Computed values

- ordered GaTe$_{0.5}$Se$_{0.5}$, two-dimensional crystal, bilayer, 0° twist, Te atop Ga: HSE calculated E$_g$^dir 1.700 eV
- BN (P-6m2): PBE0 calculated E$_g$^dir 6.589 eV; vs experiment: BN (hexagonal (layered), P63/mmc): smallest direct gap 6.42 eV (film, 300 K, photocurrent excitation spectroscopy)
- 2H-carborundum (P6$_3$mc), under 3 GPa pressure: HSE03 calculated E$_g$^dir 4.858 eV; vs experiment: SiC (3C, F-43m) at ambient pressure: smallest direct gap 6.0 eV (298 K)
- ordered In$_{0.5}$Sc$_{0.5}$N (R3m), at the lattice parameters of InAlN$_2$: GGA-PBE calculated E$_g$^dir 1.803 eV